Computed values

Mn$_{3}$Co gate electrode on amorphous ZrO$_{2}$ by r2SCAN meta-GGA (remark: a learned potential made the glass) → vacuum work function of the electrode cleaved from the insulator 4.41 eV, unrelaxed interfacial separation energy per unit area 2.85 J m⁻²
Ba$_{2}$AuCuP$_{2}$ (P$\bar{6}$m2, hexagonal) by PET-OMat-S (machine-learned potential) → cell volume per atom 25.2 Å³ per atom
tetragonal GeO$_{2}$ by r2SCAN meta-GGA → directionally averaged linear thermal expansion coefficient α$_{L}$ at 100 K 1.5 ppm/K, directionally averaged linear thermal expansion coefficient α$_{L}$ at 200 K 3.9 ppm/K, directionally averaged linear thermal expansion coefficient α$_{L}$ at 300 K 5.4 ppm/K, directionally averaged linear thermal expansion coefficient α$_{L}$ at 400 K 6.3 ppm/K, directionally averaged linear thermal expansion coefficient α$_{L}$ at 500 K 6.9 ppm/K, directionally averaged linear thermal expansion coefficient α$_{L}$ at 700 K 7.4 ppm/K; vs measured: linear thermal expansion coefficient 4.51 10⁻⁶/K (tetragonal, 300 K, directional average)
Nb2InB (P63/mmc) by r2SCAN meta-GGA → occupation n_4d per Nb atom 4.1, mean energy of the filled niobium 4d states measured from the Fermi level -2.39 eV, occupation n_5s per In atom 1.1, mean energy of the filled indium 5s states measured from the Fermi level -5.43 eV, occupation n_5p per In atom 2.1, mean energy of the filled indium 5p states measured from the Fermi level -2.74 eV
YVGe (P4/nmm, tetragonal) by r2SCAN meta-GGA → Y 4d partial density of states at the Fermi level per eV per Y atom 0.32, V 3d partial density of states at the Fermi level per eV per V atom 0.75, Ge 4s partial density of states at the Fermi level per eV per Ge atom 0.003, Ge 4p partial density of states at the Fermi level per eV per Ge atom 0.045
Ta$_{2}$MnFeRu$_{4}$ (I4/mmm, tetragonal) by DFT-LDA (remark: doubtful: it includes the strain energy of another functional's geometry) → ΔE$_{f}$ -0.10 eV/atom
BaPd2P2 (P4/mmm) by r²SCAN + spin-orbit coupling (remark: The undoped crystal's own electrons and holes change the coefficient by 10 μV/K or more up to 10²¹ per cm³ at 300 K, up to 10²¹ at 600 K and up to 10²¹ at 900 K, and the second set's often at heavier doping and lower temperature too. Those values, of which some even have their sign reversed, hang on the overlap, and on giving electrons and holes the same relaxation time. r2SCAN can close a real gap) → n$_{i}$(300 K) 4.9e+21 per cm³, n$_{i}$(600 K) 4.9e+21 per cm³, n$_{i}$(900 K) 4.9e+21 per cm³
CoCu (Amm2) by r2SCAN meta-GGA → ΔE$_{f}$ 0.15 eV/atom
Pt$_{3}$In$_{2}$Ge (Cmcm, orthorhombic) by r2SCAN meta-GGA → imaginary part of the interband dielectric function at 0.5 eV 66, imaginary part of the interband dielectric function at 0.75 eV 38, imaginary part of the interband dielectric function at 1 eV 25, imaginary part of the interband dielectric function at 1.25 eV 24, imaginary part of the interband dielectric function at 1.5 eV 20, imaginary part of the interband dielectric function at 2 eV 12
sulvanite-type Cu$_{3}$TaS$_{4}$, interstitial H (H$_{\mathrm{i}}$) by r²SCAN with HSE06 band edges → zero-phonon line for electron capture in charge state +1 1.50 eV, E$_{rel}$ (e⁻ capture at q = +1) 0.60 eV, emission maximum assuming radiative electron capture by a center of charge +1 0.90 eV, PL FWHM (300 K, electron capture, initial charge +1) 0.46 eV
Nb$_{2}$Ru$_{3}$Pt$_{3}$ (Pmmm, orthorhombic) by r2SCAN meta-GGA → optical dielectric constant (real part, 633 nm) 6.3, imaginary permittivity ε″ at 633 nm 49
GeSiON2 (Cm) by r2SCAN meta-GGA (remark: signs depend on the cell's orientation) → electronic part of the linear electro-optic coefficient r$_{13}$ 0.44 pm/V, electronic part of the linear electro-optic coefficient r$_{33}$ -0.75 pm/V, electronic part of the linear electro-optic coefficient r$_{51}$ 0.43 pm/V, electronic part of the linear electro-optic coefficient r$_{11}$ 0.50 pm/V, electronic part of the linear electro-optic coefficient r$_{23}$ 0.58 pm/V, electronic part of the linear electro-optic coefficient r$_{42}$ 0.52 pm/V
Ba$_{2}$S$_{3}$ (I4$_{1}$md, tetragonal), calculated at 300 K by r²SCAN+rVV10 → ω at 50% κ$_{ph}$ accumulation (100 nm grains) 50 cm-1, ω at 90% κ$_{ph}$ accumulation (100 nm grains) 140 cm-1
GaAlSb$_{2}$ (I$\bar{4}$2d, tetragonal) by r²SCAN+rVV10 and r²SCAN → frequency of the most intense Raman mode 315 cm-1, percentage share of the strongest Raman line in the spectrum's area 34, absolute Raman efficiency of the dominant peak 2700 ×10⁻⁹ per cm per sr, spectrally integrated Raman efficiency (all bands) 8000 ×10⁻⁹ per cm per sr, average high-frequency dielectric constant ε$_{∞}$ 12.19
GaAl$_{4}$P$_{2}$Sb$_{3}$(010) slab (Cm, monoclinic), 6.2 Å slab by r²SCAN+rVV10 → surface ionization potential 5.36 eV
CrBiTe2 (R-3m, no. 166), at 1.5 GPa by r2SCAN meta-GGA → electronic DOS in a window of about ±0.4 eV centered on the Fermi energy 0.293 states/eV per atom, maximum spin magnetic moment on a single atom 3.138 μB
Sb$_{2}$SiO$_{5}$(001) slab (P2$_{1}$, monoclinic) by r2SCAN meta-GGA → surface ionization potential 5.78 eV
Hf7TiO16 (P1), at 300 K by r2SCAN meta-GGA → a-axis lattice thermal conductivity 4.8 W/m·K, lattice thermal conductivity κ$_{l}$ in the b direction 4.9 W/m·K, κ$_{lat}$ (c axis) 4.3 W/m·K
amorphous B49C24H17N10 at 2.634 g/cm³ by r²SCAN with HSE06's shift (remark: a learned potential made the glass; this method failed a lab check: refractive index) → n (λ = 633 nm) 2.854
YNbO4 (P2/c), on the lattice of InNbO4 by GW (G₀W₀@r²SCAN) → calculated direct band gap 5.393 eV; vs measured: unstrained YNbO4 (C2/c): band gap 4.4 eV (transmittance)
Cs$_{2}$GeP$_{4}$O$_{13}$ (P$\bar{1}$, triclinic) by r2SCAN meta-GGA → occupation n_3p per P atom 1.1, centroid of the occupied P 3p PDOS (E$_{VBM}$ = 0) -5.54 eV, occupation n_2p per O atom 5.0, centroid of the occupied O 2p PDOS (E$_{VBM}$ = 0) -2.85 eV
tetragonal Rb2KZn2F7 (I4/mmm) by r2SCAN meta-GGA → ab-plane effective electron mass 0.48 mₑ, electron effective mass along the c axis 0.51 mₑ
HfTaGe (Pnma, orthorhombic) by r2SCAN meta-GGA → mean interband ε″ (800–2500 nm) 35
CsTbZnSe$_{3}$ (Cmcm, orthorhombic), calculated at 600 K by r²SCAN+rVV10 → grain-interior phonon thermal conductivity parallel to a at 100 nm grain size 1.0 W/m·K, phonon thermal conductivity in the b direction inside one 100 nm grain 0.30 W/m·K, lattice thermal conductivity along the c axis within a single 100 nm grain 0.63 W/m·K